RaSrThSnO$_{6}$ (space group R3, no. 146) by r2SCAN+rVV10 -> ΔH$_{f}$ -3.07 eV/atom
LuZnScTe4 (space group Imma) by hybrid DFT (HSE06) -> computed E$_{gap}$ 0.23 eV
AcAuPb (space group P63mc) by DFT (r2SCAN) -> mass density 11.79 g/cc, atomization energy per atom 4.06 eV/atom, N(E$_{F}$) 0.112 per eV per atom
CuTh$_{2}$(PO$_{4}$)$_{3}$ (space group C2/c, no. 15) by DFT (r2SCAN) -> V/N 13.9 Å³/atom [experiment: volume = 13.72 Å³/atom (diffraction)]